Computed values

With r²SCAN+rVV10, we obtain for Ta2Te3 (space group C2/m) a cell volume per atom of 26.5 Å3/atom. In experiments on it, the volume is 25.83 Å³/atom (diffraction). Calculations on Rb3Cu2FeCl9 (space group P-3m1) with r²SCAN+U yield a cell volume per atom of 23.8 Å3/atom. With r²SCAN+rVV10, we obtain for C4H7AsO2S2 (space group Fdd2) a cell volume per atom of 10.4 Å3/atom. As measured, C4H7AsO2S2 (Fdd2) has a volume of 10.78 Å³/atom (122 K, diffraction). With r2SCAN, we obtain for EuPdIn4 (space group Cmcm) a cell volume per atom of 23.9 Å3/atom. With MS2, we obtain for Bi2WO6 (space group Pca21) a cell volume per atom of 13.7 Å3/atom. Experimentally, it has a volume of 13.53 Å³/atom (296 K, diffraction). Calculations on NiPd2Pt3Sb6 (space group R-3) with MACE-MPA-0 (machine-learned potential) yield a cell volume per atom of 20.7 Å3/atom. Calculations on TaSi4C5 (space group P3m1) with OFR2 yield a cell volume per atom of 11.2 Å3/atom. With r2SCAN, we obtain for Zr2Pd4In3 (space group P-3m1) a cell volume per atom of 18.4 Å3/atom. Calculations on ScIn5S4 (space group Pnnm) with r²SCAN+rVV10 yield a cell volume per atom of 26.1 Å3/atom. Calculations on Sn6SiGe3 (space group R3m) with PBEsol yield a cell volume per atom of 29.5 Å3/atom. With r²SCAN+rVV10, we obtain for Hg2Mo3Br8 (space group P-1) a cell volume per atom of 28.2 Å3/atom. With r2SCAN, we obtain for SrMg2GaSi (space group I4mm) a cell volume per atom of 23.2 Å3/atom.